Computed values

At the GGA-PBEsol level, orthorhombic tin(IV) oxide (#61) shows a V/N of 12.7 Å3/atom. In experiments on SnO2 (P42/mnm), the volume is 11.92 Å³/atom (diffraction).
According to MACE-MPA-0 (machine-learned potential), orthorhombic Fe3Ga3Mn2 (#47) has a V/N of 12.9 Å3/atom.
According to r²SCAN+rVV10, C8H6Cl2HgN4 (P2/c) has a V/N of 11.6 Å3/atom.
At the HSE12s level, tetragonal GeP4SnZn2 (#82) shows a V/N of 21.4 Å3/atom.
At the r²SCAN+U+rVV10 level, monoclinic Mn3O8Te (#12) shows a V/N of 10.6 Å3/atom.
At the r2SCAN meta-GGA level, tetragonal Au6InLi2 (#136) shows a V/N of 17.0 Å3/atom.
At the GGA-PBEsol level, CuAg3V4O12 (Immm) (+1.5% biaxial strain in the (001) plane) shows a V/N of 10.1 Å3/atom.
According to r2SCAN meta-GGA, monoclinic CoNb10Rh (#12) (under biaxial strain of -3% in the (100) plane) has a V/N of 16.5 Å3/atom.
According to r2SCAN meta-GGA, hexagonal Ir12Mg2Si7 (#174) has a V/N of 14.6 Å3/atom.
At the r2SCAN meta-GGA level, orthorhombic CaRhZn (#62) shows a V/N of 19.1 Å3/atom.
According to r2SCAN meta-GGA, trigonal MgTe3Zn2 (#156) has a V/N of 30.3 Å3/atom.
According to r²SCAN+rVV10, triclinic C18H6F18N2 (#2) has a V/N of 10.4 Å3/atom. In experiments on it, the volume is 11.07 Å³/atom (100 K, diffraction).
According to HSE06 hybrid DFT, rhombohedral In5N3Sb2 (#166) has a V/N of 18.4 Å3/atom.
According to r²SCAN+rVV10, orthorhombic BrINb2Se2 (#44) has a V/N of 25.0 Å3/atom.
At the r²SCAN+rVV10 level, monoclinic C7HClKNO4 (#14) shows a V/N of 13.1 Å3/atom.
At the HSEsol level, triclinic Mg3Te12TlZn8 (#1) shows a V/N of 29.9 Å3/atom.
At the r2SCAN meta-GGA level, monoclinic Ge5Si2Sr5 (#12) shows a V/N of 26.7 Å3/atom.
According to HSE06 hybrid DFT, tetragonal EuIO4Sb2 (#123) has a V/N of 17.5 Å3/atom.
According to r2SCAN meta-GGA, cubic AlHfPdPt (#216) has a V/N of 16.4 Å3/atom.
At the r2SCAN meta-GGA level, tetragonal Ba3MgSr4 (#123) shows a V/N of 55.6 Å3/atom.
According to r2SCAN meta-GGA, monoclinic Ga5Sc4Si2 (#10) has a V/N of 18.2 Å3/atom.
According to HSE06 hybrid DFT, Ag2CdSiS3Te (Cm) has a V/N of 24.5 Å3/atom.
According to GGA-PBEsol, Be2GeSiAs4 (I-4) has a V/N of 19.1 Å3/atom.
At the HISS level, tetragonal CdSeSnTe (#99) shows a V/N of 28.1 Å3/atom.
According to r²SCAN+rVV10, rhombohedral AlBaCaPd (#160) has a V/N of 33.2 Å3/atom.
At the r2SCAN meta-GGA level, hexagonal Al3NiPdPtZr3 (#174) shows a V/N of 17.1 Å3/atom.
According to PET-MAD-S 1.6 (machine-learned potential), tetragonal AlBaSi2Zn (#119) has a V/N of 20.8 Å3/atom.
According to r2SCAN meta-GGA, tetragonal NaPt (#123) has a V/N of 17.1 Å3/atom.
According to rev-vdW-DF2, trigonal P6SeSi3W2 (#156) has a V/N of 18.8 Å3/atom.
According to GGA-PBEsol, MgTa2O6 (Imm2) has a V/N of 12.1 Å3/atom. In the lab, MgTa2O6 (P42/mnm) shows a volume of 11.38 Å³/atom (diffraction).
According to r2SCAN meta-GGA, monoclinic Co2Fe3Mn6Ni (#8) has a V/N of 10.1 Å3/atom.
According to r²SCAN+rVV10, triclinic CaS2O3·6H2O (#2) has a V/N of 9.1 Å3/atom. Experiment gives CaS2O3·6H2O (P-1) a volume of 9.61 Å³/atom (293 K, diffraction).